Calculated properties

Compound  Symmetry  Case  experimental value  Theory  Volume [Å³/atom]
molybdenum iron boride (Mo2FeB2)  P4/mbm  -  volume 10.60 Å³/atom (diffraction)  r²SCAN  10
MgWNi14  P4/mmm  -  -  r²SCAN  11
MgCa2F6  P-31m  uniaxial [0001] strain of -1.5%  -  LDA  13
Mg4In5Bi  Pmmm  -  -  r²SCAN  24